DFT results

[hybrid DFT (HSE06)] AsCs3Nb2Se11 (space group Cc, No. 9): cell volume per atom = 33.8 Å³/atom; vs experimental value: volume 31.08 Å³/atom (diffraction)
[DFT (r2SCAN)] Pd3SiSr2 (space group R-3m, No. 166): cell volume per atom = 19.9 Å³/atom